Calculated properties

tetragonal SnSSe (space group I4$_1$md, No. 109), neutral V$_{S}$ center, 24 atoms/cell
functional: HSE06@PBE
theoretical largest gap near E$_F$: 0.742 eV
theoretical energy separation between the highest filled and lowest empty states: 0.742 eV
measured: SnSSe (alloy, P-3m1): band gap = 1.59 eV (nanostructure, diffuse reflectance)

monoclinic NiFe$_2$O$_4$ (nickel ferrite) (space group C2/m, No. 12)
functional: r2SCAN+U
theoretical smallest direct band-gap energy E$_g$,dir: 1.66 eV

A15 V$_3$Co
functional: DFT-PBEsol
DOS near E$_F$ (about ±0.2 eV): 0.769 states/eV per atom
Hill shear modulus: 120.0 GPa
E$_{Hill}$: 307.1 GPa
stiffness matrix element C11: 444.0 GPa
stiffness matrix element C12: 126.3 GPa
stiffness matrix element C44: 99.35 GPa

cubic MgAl (space group Fd$\bar{3}$m, No. 227), constrained to the LiAl lattice
functional: PET-OMat-S (machine-learned potential)
frequency of the lowest Γ-point optical mode (negative values denote imaginary frequencies): 244.4 1/cm

cubic GaCr$_2$Se$_4$ (space group Fd$\bar{3}$m, No. 227)
functional: DFT-PBE
volume: 22 Å³/atom

wurtzite MgTe (space group P63mc)
functional: MACE-MPA-0 (machine-learned potential)
compression modulus: 34 GPa

monoclinic Ta$_2$O$_5$ (tantalum pentoxide) (space group C2/m, No. 12)
functional: DFT (r2SCAN)
formation energy: -3.1 eV/atom
measured: Ta2O5 (phase not stated): formation enthalpy = -489 kcal/mol (298 K)

CdCSe3 (space group R-3c)
functional: DFT (r2SCAN)
theoretical E$_{gap}$: 0.5 eV

tetragonal TaRhCo$_2$ (space group P4/mmm, No. 123)
functional: PET-OMAD-S (machine-learned potential)
stiffness matrix element C44: 182.7 GPa
Poisson's ratio (Voigt–Reuss–Hill average): 0.257
longitudinal wave velocity of the polycrystalline aggregate: 5.691 km/s
transverse sound velocity v$_t$ of the polycrystalline aggregate: 3.253 km/s
Θ$_D$ (elastic): 463.8 K

orthorhombic Ca$_2$Pd$_2$Cd (space group Immm, No. 71)
functional: DFT-PBEsol
volume: 22 Å³/atom

orthorhombic CrO$_2$ (chromium dioxide) (space group Pbcn, No. 60)
functional: r2SCAN+U
max. atomic moment: 1.97 μ_B
magnetisation μ$_{0M}$: 0.83 T
unsigned degree of spin polarisation at E$_F$: 100 %
min(E$_{non}$-FM) − E$_{FM}$: 73 meV per magnetic atom
measured: CrO2 (P42/mnm): saturation magnetisation = 0.616 T (298 K)

monoclinic Na$_2$Lu$_2$B$_2$TeO$_{10}$ (space group P2$_1$/c, No. 14)
functional: DFT (r2SCAN)
total magnetic moment per atom: 0.0 μ_B/atom